2H-WS2: theory against experiment

### Heat capacity at 300 K
| source | value | notes |
|---|---|---|
| r2SCAN+rVV10 | 63.3 J/(K mol WS2) | calculated |
| r2SCAN+rVV10, quasi-harmonic to first order, at constant pressure, with the electrons' part, if any | 63.3 J/(K mol WS2) | calculated |
| expt. | 63.5 J/(mol K) | heat capacity, 298 K |
| expt. | 63.84 J/(mol K) | heat capacity, 298.15 K, evaluated compilation |
| expt. | 15.188 cal/(mol K) | heat capacity, 298 K |

### Formation energy
| source | value | notes |
|---|---|---|
| r2SCAN | -0.907 eV/atom | calculated |
| r2SCAN+D4 | -0.921 eV/atom | calculated |
| rev-vdW-DF2 | -0.966 eV/atom | calculated |
| vdW-DF-cx | -1.031 eV/atom | calculated |
| optB86b-vdW | -0.894 eV/atom | calculated |
| LDA | -1.079 eV/atom | calculated |
| vdW-DF3-opt2 | -0.904 eV/atom | calculated |
| r2SCAN+rVV10 | -0.916 eV/atom | calculated |
| expt. | -62 kcal/mol, or -0.896 eV/atom | formation enthalpy, 298 K |
| expt. | -259.41 kJ/mol, or -0.89619 eV/atom | formation enthalpy, 298 K |
| expt. | -259.4 kJ/mol, or -0.8962 eV/atom | formation enthalpy, hexagonal, 298 K |

### Band gap
| source | value | notes |
|---|---|---|
| HSE06+D3 | 1.67 eV | calculated |
| PBE | 1.00 eV | calculated |
| PBEsol | 0.95 eV | calculated |
| mBEEF | 1.25 eV | calculated |
| LDA | 0.92 eV | calculated |
| PBE0 | 2.24 eV | calculated |
| AK13 | 1.54 eV | calculated |
| evGW@r2SCAN | 1.58 eV | calculated |
| GW (G0W0 from PBE) | 1.47 eV | calculated |
| optB88-vdW | 1.02 eV | calculated |
| LC-ωPBE | 5.39 eV | calculated |
| HSE06 | 1.57 eV | calculated |
| GW (G0W0 from PBEsol) | 1.44 eV | calculated |
| AM05 | 1.00 eV | calculated |
| expt. | 1.35 eV | 2H, bulk |
| expt. | 1.4 eV | 2H, bulk, indirect |
| expt. | 1.3 eV | single crystal, p-type |

### Volume
| source | value | notes |
|---|---|---|
| r2SCAN | 19.1 Å³/atom | calculated |
| vdW-DF3-opt2 | 17.86 Å³/atom | calculated |
| SevenNet-l3i5+D3(BJ) (machine-learned potential) | 17.52 Å³/atom | calculated |
| MACE-MPA-0+D3(BJ) (machine-learned potential) | 17.93 Å³/atom | calculated |
| BEEF-vdW | 19.57 Å³/atom | calculated |
| rVV10 | 18.61 Å³/atom | calculated |
| r2SCAN+rVV10 | 18.12 Å³/atom | calculated |
| vdW-DF | 19.76 Å³/atom | calculated |
| LDA | 17.08 Å³/atom | calculated |
| vdW-DF-C09 | 17.43 Å³/atom | calculated |
| vdW-DF2 | 20.16 Å³/atom | calculated |
| r2SCAN+D4 | 18.22 Å³/atom | calculated |
| r2SCAN+D3(BJ) | 17.96 Å³/atom | calculated |
| GFN1-xTB (tight binding) | 17.08 Å³/atom | calculated |
| expt. | 17.68 Å³/atom | diffraction |

### Bulk modulus
| source | value | notes |
|---|---|---|
| rVV10 | 60.05 GPa | calculated |
| optB88-vdW | 60.4 GPa | calculated |
| r2SCAN | 44 GPa | calculated |
| r2SCAN+rVV10 | 60.43 GPa | calculated |
| vdW-DF-cx | 62.95 GPa | calculated |
| LDA | 73.37 GPa | calculated |
| optB86b-vdW | 59.24 GPa | calculated |
| vdW-DF2 | 50.66 GPa | calculated |
| r2SCAN+D4 | 58 GPa | calculated |
| rev-vdW-DF2 | 59.67 GPa | calculated |
| GFN1-xTB (tight binding) | 63.31 GPa | calculated |
| expt. | 61 GPa | - |

### Density
| source | value | notes |
|---|---|---|
| r2SCAN+D4 | 7.53 g/cm³ | calculated |
| r2SCAN+rVV10 | 7.58 g/cm³ | calculated |
| r2SCAN | 7.19 g/cm³ | calculated |
| r2SCAN+D3(BJ) | 7.64 g/cm³ | calculated |
| HSE06+D3 | 7.646 g/cm³ | calculated |
| vdW-DF3-opt2 | 7.67 g/cm³ | calculated |
| optB86b-vdW | 7.6 g/cm³ | calculated |
| rVV10 | 7.376 g/cm³ | calculated |
| rev-vdW-DF2 | 7.628 g/cm³ | calculated |
| expt. | 7.4 g/cm³ | - |
| expt. | 7.5 g/cm³ | hexagonal, 298 K |

### Lattice constant c
| source | value | notes |
|---|---|---|
| r2SCAN+rVV10 | 12.48 Å | calculated |
| rev-vdW-DF2 | 12.4 Å | calculated |
| rVV10 | 12.48 Å | calculated |
| HSE06+D3 | 12.58 Å | calculated |
| r2SCAN+D3(BJ) | 12.4 Å | calculated |
| expt. | 12.362 Å | tungstenite |
| expt. | 12.27 Å | 2H |
| expt. | 12.343 Å | hexagonal 2H, powder, 300 K, X-ray PDF refinement |
| expt. | 12.323 Å | 2H, X-ray diffraction |

### Direct gap
| source | value | notes |
|---|---|---|
| r2SCAN | 1.93 eV | calculated |
| AK13 | 1.94 eV | calculated |
| PW91 | 1.80 eV | calculated |
| r2SCAN+rVV10 | 1.90 eV | calculated |
| PBE | 1.80 eV | calculated |
| HSE06 | 2.24 eV | calculated |
| optB88-vdW | 1.75 eV | calculated |
| GW (G0W0 from PBEsol) | 2.28 eV | calculated |
| LAK | 1.97 eV | calculated |
| PBEsol | 1.75 eV | calculated |
| GW (G0W0 from r2SCAN) | 2.31 eV | calculated |
| HLE17 | 1.70 eV | calculated |
| rVV10 | 1.70 eV | calculated |
| LDA | 1.78 eV | calculated |
| expt. | 1.97 eV | smallest direct gap, roughly, as the A exciton's energy, at an unstated temperature, by spectroscopic ellipsometry, on exfoliated multilayer flakes |
| expt. | 2.0 eV | smallest direct gap, 300 K, A exciton transition energy, exciton binding not added |

### Highest zone-center phonon (calculated without LO-TO splitting)
| source | value | notes |
|---|---|---|
| r2SCAN+rVV10 | 442 cm⁻¹ | calculated |
| vdW-DF-C09 | 435.9 cm⁻¹ | calculated |
| MACE-MPA-0+D3(BJ) (machine-learned potential) | 440.4 cm⁻¹ | calculated |
| BEEF-vdW | 425.6 cm⁻¹ | calculated |
| rev-vdW-DF2 | 430.5 cm⁻¹ | calculated |
| optB88-vdW | 425.4 cm⁻¹ | calculated |
| SevenNet-l3i5+D3(BJ) (machine-learned potential) | 438.7 cm⁻¹ | calculated |
| r2SCAN+D3(BJ) | 443.6 cm⁻¹ | calculated |
| HSE06+D3 | 460.2 cm⁻¹ | calculated |
| PET-MAD-S 1.6+D3(BJ) (machine-learned potential) | 424.9 cm⁻¹ | calculated |
| rVV10 | 418.2 cm⁻¹ | calculated |
| LDA | 441.9 cm⁻¹ | calculated |
| GFN1-xTB (tight binding) | 449.7 cm⁻¹ | calculated |
| expt. | 438.3 cm⁻¹ | powder, 300 K, infrared reflectance |
| expt. | 438 cm⁻¹ | at 300 K, by infrared reflectance, on a pressed pellet |

### Lattice constant a
| source | value | notes |
|---|---|---|
| HSE06+D3 | 3.144 Å | calculated |
| rev-vdW-DF2 | 3.17 Å | calculated |
| r2SCAN+rVV10 | 3.17 Å | calculated |
| r2SCAN+D3(BJ) | 3.169 Å | calculated |
| rVV10 | 3.214 Å | calculated |
| expt. | 3.154 Å | 2H |